DFT results

Within EAM (force field), AgPdAl₂ (Fm-3m, no. 225) (remark: without LO-TO splitting) is found to have a maximum zone-center phonon frequency (no LO-TO splitting) of 215 cm-1.
Ca₂SnO₂Se₂ (C2/m, no. 12) was studied in r²SCAN (remark: without LO-TO splitting), where its maximum zone-center phonon frequency (no LO-TO splitting) equals 564 cm-1.
Within r²SCAN, HfZrAs2S2 (Imm2) (remark: without LO-TO splitting) is found to have a maximum zone-center phonon frequency (no LO-TO splitting) of 324 cm-1.
Ga₅AlP₂As₄ (R3, no. 146) was studied in SevenNet-0 (machine-learned potential) (remark: without LO-TO splitting), where its maximum zone-center phonon frequency (no LO-TO splitting) equals 364 cm-1.
Ag4TiS4 (I-42m) was studied in r²SCAN (remark: has imaginary modes; without LO-TO splitting), where its maximum zone-center phonon frequency (no LO-TO splitting) equals 394 cm-1.
Within PET-MAD-S 1.6+D3(BJ) (machine-learned potential), Ba₂SrCaSe₄ (P2/m, no. 10) (remark: without LO-TO splitting) is found to have a maximum zone-center phonon frequency (no LO-TO splitting) of 197 cm-1.
Within r²SCAN, ferroelectric LiNbO₃ (remark: without LO-TO splitting) is found to have a maximum zone-center phonon frequency (no LO-TO splitting) of 889 cm-1. When LiNbO3 (R-3) is measured, the highest zone-centre phonon is 738 cm⁻¹ (powder, Raman scattering).
Within r²SCAN, YCuMgSe₃ (P2₁/m, no. 11) (remark: without LO-TO splitting) is found to have a maximum zone-center phonon frequency (no LO-TO splitting) of 254 cm-1.